Simulation summary

Crystal; Space group; Case; Method; Remark; Result; expt.
YRuAl; Pnma; (210) face; r2SCAN+rVV10; -; workfunction 3.87 eV; -
ScPt2; I4_1/amd; -; DFT (r2SCAN); -; minimum scandium–platinum bond distance d_min 2.74 Å; -
KAgZn3O4; Cm; -; DFT (r2SCAN); doubtful; "average ε_∞ 4.650; static refractive index n(0) averaged over directions 2.156"; -
rhombohedral dibismuth tritelluride; -; -1.5% strain applied along the [11-20] axis; r2SCAN+D3(BJ); -; volume per atom 34.8 Å³ per atom; unstrained Bi2Te3 (R-3m): volume = 33.95 Å³/atom (diffraction)
amorphous La40Al38Ge22 oxide; -; -; r2SCAN+rVV10; a learned potential made the glass; "material density 4.829 g/cm3; elastic modulus 88.321 GPa; cation coordination number (mean) 5.424; avg. bond length 2.167 Å; formation energy relative to the pure elements -3.106 eV per atom"; -
CH3Cl3Sn; Pnma; +2.4% shear strain between [001] and [010]; PET-MAD-S 1.6+D3(BJ) (machine-learned potential); -; "strain energy 0.070 meV per atom; shearing stress 0.070 GPa"; -
La3Ni; Pnma; (010) face, La termination above LaNi; DFT (r2SCAN); -; workfunction 2.71 eV; -
Sc3AuN; R-3c; -; DFT (r2SCAN); -; interband ε_2 averaged over 800–2500 nm 16; -
Mg3ZnS4; P-43m; -; DFT (r2SCAN); -; "single-crystal elastic constant C11 81.7 GPa; single-crystal elastic constant C12 55.0 GPa; single-crystal elastic constant C44 34.4 GPa"; -
SrPd3AuIn; P-6m2; -; DFT (r2SCAN); -; "number of electrons in occupied 4d states per Pd atom 9.4; normalized first moment of the occupied Pd 4d projected density of states about E_F -2.61 eV; number of electrons in occupied 5d states per Au atom 9.7; normalized first moment of the occupied Au 5d projected density of states about E_F -4.55 eV; number of electrons in occupied 5s states per In atom 1.3; normalized first moment of the occupied In 5s projected density of states about E_F -5.95 eV"; -
NdZnPO; R-3m; for T = 600 K; DFT (r2SCAN); -; "intragrain lattice thermal conductivity along a for a grain size of 100 nm 3.6 W/m-K; intragranular κ_lat along the b axis (grain size 100 nm) 3.6 W/m-K; grain-interior phonon thermal conductivity parallel to c at 100 nm grain size 1.7 W/m-K"; -
AgCuAl2S4; I-42m; S vacancy (V_S); r2SCAN with HSE06 band edges; -; "(+2/0) transition level above the valence band 0.35 eV; (+2/0) transition level below the conduction band 2.23 eV; acceptor ionization energy (0/-1) 1.74 eV; (0/-1) acceptor level below the conduction band 0.84 eV; (-1/-2) double acceptor level above the valence band 2.51 eV; (-1/-2) double acceptor level below the conduction band 0.06 eV"; -
CdZn3O4; P-4m2; -0.5% strain applied along the [001] axis; WC; -; calculated electronic band gap 0.20 eV; CdZn3O4 (alloy, P63mc): band gap = 2.46 eV (film, near-band-edge luminescence)
TaNCl; R-3m; -; r2SCAN+rVV10; -; "interlayer slip barrier per unit area 1.10 meV/Å²; interlayer slip barrier (harder-to-shear interface if there are two) 1.10 meV/Å²"; -
Zr2NbZn; P4/mmm; -; DFT (r2SCAN); -; DOS at the Fermi level 1.07 per eV per atom; -
ZrPd6Au; P4/mmm; -; DFT (r2SCAN); -; "first-neighbor distance r(Pd–Pd) 2.79 Å; minimum palladium–gold bond distance d_min 2.81 Å; minimum zirconium–palladium bond distance d_min 2.81 Å"; -
ZrCu2Ga3; Cmmm; -; DFT (r2SCAN); -; volume per atom 15.2 Å³ per atom; -
Mg3InGa8; P3m1; -; DFT (r2SCAN); -; "5s-projected local density of states at the Fermi level per eV per indium atom 0.18; 5p-projected local density of states at the Fermi level per eV per indium atom 0.28; 4s-projected local density of states at the Fermi level per eV per gallium atom 0.099; 4p-projected local density of states at the Fermi level per eV per gallium atom 0.30"; -
ZnHPO4·H2O; P-1; -; hybrid DFT (HSE06); -; calculated electronic band gap 6.35 eV; -
amorphous Si62Ge24B14 oxide; -; -; r2SCAN+rVV10; a learned potential made the glass; "harmonic lattice specific heat C_V at 500 K 0.855 J/g·K; harmonic lattice specific heat C_V at 600 K 0.910 J/g·K"; -
GaAl7N8; Cm; Ga vacancy (V_Ga), at the allowed chemical potentials that minimize its formation energy; r2SCAN with HSE06 band edges; -; "charge-state +3 formation energy (E_F at the VB maximum) 4.79 eV; charge-state -2 formation energy (E_F at the VB maximum) 11.81 eV; charge-state -3 formation energy (E_F at the VB maximum) 15.05 eV"; -
AlF3(10−10)/Co(0001) interface; -; -; r2SCAN+rVV10; -; vertical distance across the interface 2.40 Å; -
Fm-3m Na2Se(111) on I-42d CdSiAs2(110); -; -; r2SCAN+rVV10 with HSE06 band edges; -; "barrier height for holes going from Na2Se to CdSiAs2 -0.28 eV; barrier height for electrons going from CdSiAs2 to Na2Se 1.22 eV"; -
Cu2CoSiO5; C2/m; -; hybrid DFT (HSE06); -; "maximum absolute local magnetic moment on Co (atomic-sphere integration) 2.62 μB; maximum absolute local magnetic moment on Cu (atomic-sphere integration) 0.74 μB; maximum absolute local magnetic moment on O (atomic-sphere integration) 0.13 μB"; -
CsGaGeSe3; Cmcm; -; r2SCAN+rVV10; -; "E above hull 83 meV per atom; cohesive energy per atom 3.46 eV per atom; D_calc 4.91 g/cm3"; -
Ba5(BO3)3(CN); C222_1; temperature: 300; Boltzmann equation in PET-MAD, on a structure that the potential relaxed and DFT didn't; -; mean ratio of phonon linewidth to phonon frequency at 300 K from the Boltzmann equation with MLIP force constants 35.53 %; -
Rh3PuO6; Cmmm; -; DFT (r2SCAN); -; size of the spin moment per plutonium atom with spin-orbit interaction included 3.64 μB; -
Pu2Cl5; C2/c; -; r2SCAN+U; -; "number of electrons in occupied 6d states per Pu atom 1.2; number of electrons in occupied 5f states per Pu atom 5.6; normalized first moment of the occupied Pu 5f projected density of states about the VBM -1.37 eV; number of electrons in occupied 3p states per Cl atom 5.3; normalized first moment of the occupied Cl 3p projected density of states about the VBM -5.10 eV"; -
Sr3AlSb3; Cmce; holes; HSE06+SOC; -; "600 K Seebeck coefficient when doped to 1e+18 carriers per cubic centimeter 555 μV K⁻¹; 600 K Seebeck coefficient when doped to 1e+19 carriers per cubic centimeter 359 μV K⁻¹; 600 K Seebeck coefficient when doped to 1e+20 carriers per cubic centimeter 174 μV K⁻¹"; -
Hg2NiF8; C2/m; -; r2SCAN+SOC; -; "spin splitting of the valence band 0.00 meV; valence-band spin-splitting constant 0.00 eV Å; spin splitting Δ_CB 0.00 meV; SOC-induced spin-splitting parameter α (conduction band) 0.00 eV Å"; -
CuAs2O4; P42/mbc; -; hybrid DFT (HSE06); -; "high-frequency relative permittivity 3.58; refraction index 1.89; optical birefringence 0.201; sub-bandgap reflectance 0.095; electronic polarizability 11.5 Å³ per formula unit"; refractive index = 2.12 (trippkeite, at 589 nm, along c)
Ca3In2Si3O12 garnet; -; Mg atom occupying an In lattice site (Mg_In); r2SCAN with HSE06 band edges; further charges may be stable; "acceptor ionization energy (0/-1) 1.52 eV; (0/-1) acceptor level below the conduction band 4.14 eV"; -